DFT results

| Crystal | Space group | Case | experiment | Functional | Calculated smallest direct gap [eV] |
|---|---|---|---|---|---|
| Pb3Se2Te | C2/c | - | - | PBEsol0 | 1.451 |
| cubic Ba2BiTaO6 | Fm-3m | at 5 GPa | Ba2BiTaO6 (R-3): band gap 3.2 eV (film, 40 nm, optical absorption) | PBEsol | 2.393 |